Calculated properties

## GaTe (R3m)
r2SCAN+SOC results
remark: The undoped crystal's own electrons and holes change the coefficient by 10 μV/K or more up to 10¹⁸ per cm³ at 600 K and up to 10¹⁹ at 900 K, and the second set's often at heavier doping and lower temperature too. Those values hang on the gap, and on giving electrons and holes the same relaxation time. r2SCAN usually makes a gap too narrow. HSE06 gives these bands a gap of 0.87 eV
thermoelectric power of the undoped crystal at 300 K with density-of-states scattering: 460 μV/K
thermoelectric power of the undoped crystal at 600 K with density-of-states scattering: 193 μV/K
thermoelectric power of the undoped crystal at 900 K with density-of-states scattering: 118 μV/K

## tetragonal TiAg<sub>4</sub>Te<sub>4</sub> (I-42m)
r2SCAN+rVV10 results
band gap pressure coefficient: -4.4 meV/GPa
theoretical hydrostatic deformation potential of the gap (dE_g/dlnV): 0.20 eV
theoretical logarithmic volume derivative of the minimum direct bandgap: -0.66 eV
bulk modulus B: 45.3 GPa

## SrCaCuAu (Amm2)
DFT-r2SCAN results
DOS at the Fermi level (SOC included): 0.60 per eV per atom

## orthorhombic NiLa<sub>4</sub>Si<sub>3</sub> (Pmm2)
DFT-r2SCAN results
Si 3p orbital occupancy per atom: 2.8
centroid of the occupied Si 3p PDOS (E<sub>F</sub> = 0): -2.57 eV

## monoclinic MgPbCa<sub>2</sub>Br<sub>8</sub> (P2/m)
r2SCAN shifted to the HSE06 gap+SOC results
principal refractive index at 589 nm (41° from a): 1.96
refractive index at 589 nm at 40° to the c axis: 2.00
refractive index n<sub>b</sub> at 589 nm: 2.04

## triclinic RuPbF<sub>6</sub> (P-1)
DFT-r2SCAN results
magnetization: 0.19 T

## monoclinic InMgCa<sub>4</sub> (C2/m)
DFT-r2SCAN results
elastic constant C<sub>46</sub>: 0.5 GPa

## tetragonal MgAs<sub>2</sub> (I4<sub>1</sub>22), +1.8% [110]/[001] shear strain
DFT-PBEsol results
remark: without LO-TO splitting
highest phonon wavenumber at q = 0 (without LO–TO splitting): 296 cm-1

## tetragonal MoCaLiF<sub>6</sub> (P4<sub>2</sub>nm)
DFT-HSE06 results
theoretical E<sub>gap</sub>: 4.45 eV

## CrOCl (Pmmn)
r2SCAN+U+rVV10 results
magnetic ordering (Curie) temperature: 55 K
mean-field transition temperature T<sub>MF</sub>: 127 K
T<sub>CW</sub>: 127 K
magnon band width: 37 meV
lab value: Curie-Weiss temperature = 19.2 K (from the magnetic susceptibility, on a single crystal)

## triclinic InIBr<sub>2</sub> (P-1)
r2SCAN+rVV10 shifted to the HSE06 gap results
refractive index extrapolated to infinite wavelength: 2.09
optical permittivity ε<sub>opt</sub>: 4.36
n(589 nm): 2.18
long-wavelength birefringence: 0.083
birefringence (λ = 589 nm): 0.105
Abbe value: 15

## PbCuSeF (P4/nmm)
DFT-r2SCAN results
remark: doubtful
CBM effective mass: 0.65 m_e

## orthorhombic Ti<sub>2</sub>Zr<sub>3</sub>N<sub>5</sub>(010) slab (Immm), 8.9 Å thick film
DFT-HSE06 results
electron work function: 2.09 eV

## FeNi3Pt (P-1)
DFT-r2SCAN results
magnetization: 1.11 T
spin polarization at the Fermi level: -66 %

## L10 ZnPt
DFT-r2SCAN results
plasma frequency ω<sub>p</sub>: 7.50 eV
RMS Fermi velocity: 10.3 ×10⁵ m/s
resistivity–mean free path product (ρλ): 9.32 ×10⁻¹⁶ Ω m²
min. plasma freq.: 6.13 eV
largest intraband plasma frequency: 8.10 eV
resistivity × MFP along the best axis: 7.70 ×10⁻¹⁶ Ω m²

## Sc(H2PO4)3 (R3c)
DFT-r2SCAN results
elastic constant C<sub>11</sub>: 71.5 GPa
elastic constant C<sub>12</sub>: 32.1 GPa
elastic constant C<sub>13</sub>: 42.0 GPa
elastic constant C<sub>33</sub>: 96.2 GPa
elastic constant C<sub>44</sub>: 38.6 GPa
elastic constant C<sub>14</sub>: -2.9 GPa

## monoclinic OsGd<sub>4</sub>Cl<sub>4</sub> (C2/c)
r2SCAN+rVV10 results
m*<sub>DOS</sub> (electrons): 6.8 m_e
effective density of states in the conduction band at 300 K: 4.4e+20 cm^-3
energy separation to the next conduction band of the same spin: 0.05 eV
effective hole mass: 2.0 m_e
hole density-of-states effective mass: 4.8 m_e
VB effective density of states at 300 K: 2.6e+20 cm^-3

## tetragonal NiRu<sub>2</sub>Hf<sub>3</sub> (I4/mmm), ordered I4/mmm structure with 67% unlike-atom pairs
MACE-MPA-0 (machine-learned potential) results
v<sub>t</sub> (polycrystal): 2.102 km s⁻¹
Debye temperature from elastic wave velocities: 274.8 K

## 8H-carborundum
DFT-r2SCAN results
average volume per atom: 10.3 Å3/atom
lab value: volume = 10.34 Å³/atom (8-layer polytype, diffraction)

## orthorhombic Pd<sub>2</sub>Ba<sub>3</sub>P<sub>3</sub> (Cmcm)
r2SCAN+rVV10 results
average Bader charge of Ba: 1.27 e
average Bader charge of Pd: -0.48 e
average Bader charge of P: -0.95 e

## beta-calcium tetraborate, nitrogen atom occupying an oxygen lattice site, 4b position, fractional coordinates 0.23, 0.86, 0.66
r2SCAN with HSE06 band edges results
remark: further charges may be stable
trap level E<sub>t</sub> − E<sub>v</sub> (0/−): 2.50 eV
trap depth E<sub>c</sub> − E<sub>t</sub> (0/−): 6.09 eV

## tetragonal MgBiO<sub>2</sub>F (P4mm)
DFT-r2SCAN results
theoretical E<sub>g</sub> of the non-polar reference phase: 1.13 eV

## monoclinic ScCuKSe<sub>3</sub> (P2<sub>1</sub>/m)
r2SCAN+rVV10 results
imaginary part of the interband dielectric function at 3 eV: 3.4
imaginary part of the interband dielectric function at 5 eV: 5.7

## tetragonal SnLaMg (I4/mmm)
DFT-r2SCAN results
C<sub>33</sub>: 109.0 GPa
C<sub>44</sub>: 27.75 GPa
polycrystalline Poisson's ratio ν (Hill average): 0.227
isotropic aggregate V<sub>P</sub>: 4.323 km s⁻¹
v<sub>t</sub> (polycrystal): 2.569 km s⁻¹
Debye temperature from elastic wave velocities: 276.0 K

## orthorhombic Pd<sub>2</sub>MgSi (Pnma)
DFT-r2SCAN results
B<sub>0</sub>: 126 GPa

## orthorhombic Zn<sub>7</sub>Pt<sub>3</sub>Pd (Cmcm)
DFT-r2SCAN results
Pt–Zn nearest-neighbor distance: 2.57 Å
shortest Zn–Zn distance: 2.57 Å
Pd–Zn nearest-neighbor distance: 2.59 Å

## tetragonal AlPtRuHf (I-4m2)
DFT-r2SCAN results
Hf 5d orbital occupancy per atom: 2.9
centroid of the occupied Hf 5d PDOS (E<sub>F</sub> = 0): -3.56 eV
Ru 4d orbital occupancy per atom: 7.5
centroid of the occupied Ru 4d PDOS (E<sub>F</sub> = 0): -2.45 eV
Pt 5d orbital occupancy per atom: 8.8
centroid of the occupied Pt 5d PDOS (E<sub>F</sub> = 0): -4.60 eV

## tetragonal Li<sub>2</sub>Ca<sub>3</sub>Sr (P4mm)
DFT-PBEsol results
C<sub>33</sub>: 21.00 GPa
C<sub>44</sub>: 13.91 GPa
direction-averaged ω<sub>p</sub>: 3.672 eV
unscreened plasma energy in the basal plane: 3.597 eV
bare c-axis plasma frequency ω<sub>p</sub>,c: 3.818 eV
direction-averaged ρλ: 17.90 10⁻¹⁶ Ω m²

## BaFe12O19 (P63/mmc)
rVV10 results
average volume per atom: 10.0 Å3/atom
lab value: volume = 10.75 Å³/atom (diffraction)

## Cs2Rb3NpO6 (C2/m)
r2SCAN+SOC results
hole-band spin splitting: 0.00 meV
valence-band linear Rashba/Dresselhaus spin-splitting coefficient: 0.00 eV Å
energy separation of the spin-split conduction bands: 0.00 meV
conduction band spin splitting parameter α<sub>c</sub>: 0.00 eV Å

## monoclinic TbCOB (Ca<sub>4</sub>TbO(BO<sub>3</sub>)<sub>3</sub>) (Cm)
DFT-r2SCAN results
remark: without LO-TO splitting
highest phonon wavenumber at q = 0 (without LO–TO splitting): 1354 cm-1

## tetragonal InRh<sub>4</sub>MgSc<sub>2</sub> (P4/mmm)
DFT-r2SCAN results
In 5p orbital occupancy per atom: 2.2
centroid of the occupied In 5p PDOS (E<sub>F</sub> = 0): -3.20 eV